Computed values

- RbCuHgF$_{6}$ in Imma: r2SCAN shifted to the HSE06 gap refractive index at 589 nm for light polarized along a 1.72, index of refraction for b-polarized light (589 nm) 1.78, n (E ∥ c, λ = 589 nm) 1.74
- AgSe$_{2}$O$_{5}$ in C2/c, (001)-plane biaxial strain: -4.5%: r2SCAN+D3(BJ) cell length a 11.76 angstrom, lattice constant b 5.327 angstrom, unit-cell parameter c 7.831 angstrom, ρ$_{calc}$ 4.958 g/cm³, mean NN distance 1.749 angstrom, minimum distance from Se to its nearest neighbors 1.672 angstrom
- BiRuO$_{5}$ in P1: HSE06 calculated smallest direct gap 1.26 eV
- CaB$_{2}$SiO$_{6}$ in R$\bar{3}$: r2SCAN atomic volume 9.5 Å³/atom
- Mg$_{3}$MnBr$_{8}$ in R$\bar{3}$m: r2SCAN+U+rVV10 shifted to the HSE06 gap direct absorption onset at α = 1 μm⁻¹ 5.56 eV, calculated blueshift of the absorption onset from the bandgap 0.73 eV, direct absorption onset at α = 10 μm⁻¹ 5.88 eV, absorption coefficient at 589 nm from direct transitions 0.00 per μm, theoretical maximum power conversion efficiency of a 0.5 μm thick solar cell from direct absorption 0.0 %
- scheelite-type ZrGeO$_{4}$: B3LYP bulk elastic modulus 215 GPa; vs measured: bulk modulus = 238 GPa (high-pressure angle-dispersive powder X-ray diffraction)
- V$_{3}$GaC$_{2}$ in P6$_{3}$/mmc: anisotropic Eliashberg theory in r2SCAN superconducting transition temperature from anisotropic Eliashberg theory in r2SCAN, including any correction for spin-orbit coupling 0.6 K
- LaPd$_{2}$Pt$_{2}$Ag in Imm2, with the lattice vectors of SrPd$_{2}$Pt$_{2}$Ag: HSEsol calculated band gap E$_{g}$ 0.00 eV
- spinel ZnAl$_{2}$S$_{4}$, $\mathrm{S_{Al}}$: HSE06 (+1/0) CTL above the VBM 1.86 eV, (+1/0) CTL below the CBM 1.57 eV, (0/-1) CTL above the VBM 2.15 eV, (0/-1) CTL below the CBM 1.29 eV
- Pb$_{2}$CdO$_{2}$Br$_{2}$ in C2/m: r2SCAN+rVV10 mean Pb on-site force constant 116 N/m, mean Cd on-site force constant 129 N/m, mean O on-site force constant 132 N/m, mean Br on-site force constant 44 N/m
- Cd$_{2}$SnSiP$_{4}$ in I$\bar{4}$, $\mathrm{V_{Si}}$, growth conditions giving the lowest defect formation energy: r2SCAN with HSE06 band edges ΔE$_{f}$(q = -2) with the Fermi energy at the VBM 4.99 eV, ΔE$_{f}$(q = -3) with the Fermi energy at the VBM 7.30 eV, ΔE$_{f}$(q = -4) with the Fermi energy at the VBM 9.12 eV
- Li$_{2}$TeS$_{3}$ in P2$_{1}$/c: r2SCAN calculated smallest direct gap 1.40 eV, calculated electronic band gap E$_{g}$ with SOC included 1.34 eV; vs measured: optical gap = 1.95 eV (at an unstated temperature, from the optical absorption spectrum), band gap = 1.95 eV (powder, diffuse reflectance)
- CdPtF$_{6}$ in R$\bar{3}$: r2SCAN static k value 5.2
- UK2Te3 in C2/m, No. 12: r2SCAN+rVV10 shortest U–Te bond length 3.08 angstrom, shortest K–Te bond length 3.36 angstrom
- Ca3NbO5 in P1: r2SCAN formation energy per atom -3.07 eV atom⁻¹
- InMoSbO$_{6}$ in P4$_{2}$nm: r2SCAN bulk elastic modulus 211 GPa
- cubic perovskite CsCdF3 in Pm-3m: DD-RSH-CAM with spin-orbit coupling calculated band gap E$_{g}$ 8.87 eV
- YBi$_{2}$FeO$_{6}$ in R3: r2SCAN+U elastic shear modulus 26.3 GPa, E-modulus 71.2 GPa, Poisson ratio 0.35, ρ$_{calc}$ 7.68 g/cm³, bulk modulus −V(∂P/∂V) 74.4 GPa, elastic anisotropy (universal index) 4.0
- AgPuBr6 in C2/m: r2SCAN+rVV10 shifted to the HSE06 gap calculated blueshift of the absorption onset from the bandgap 0.32 eV, direct absorption onset at α = 10 μm⁻¹ 1.63 eV, theoretical maximum power conversion efficiency of a 0.5 μm thick solar cell from direct absorption 22.1 %
- Pb$_{2}$I$_{3}$Br in P6$_{3}$mc: r2SCAN+rVV10 m$_{e}$* (∥ ab) 0.34 m_e, m$_{e}$*[001] 5.2 m_e
- SnGe$_{4}$Se$_{5}$ in C2/m: r2SCAN calculated electronic band gap E$_{g}$ with SOC included 0.00 eV
- PbNp2O8 in C2/m: r2SCAN shifted to the HSE06 gap refractive index in the long-wavelength limit 2.43, clamped-ion dielectric permittivity ε(∞) 5.90, refractive index at 589 nm 2.73, long-wavelength birefringence 0.451, birefringence Δn at 589 nm 0.811, direct absorption onset at α = 1 μm⁻¹ 2.35 eV
- Ti$_{3}$AlC$_{2}$ MAX phase, $\mathrm{V_{Al}}^{0}$, Al-rich growth conditions: r2SCAN unrelaxed defect formation energy 3.01 eV, net moment change 0.0 Bohr magnetons
- SrCa$_{3}$Sn$_{2}$ in Pmc2$_{1}$: r2SCAN shifted to the HSE06 gap refractive index in the long-wavelength limit 3.72, clamped-ion dielectric permittivity ε(∞) 13.9, refractive index at 589 nm 4.10, long-wavelength birefringence 0.073, birefringence Δn at 589 nm 1.399, direct absorption onset at α = 1 μm⁻¹ 0.95 eV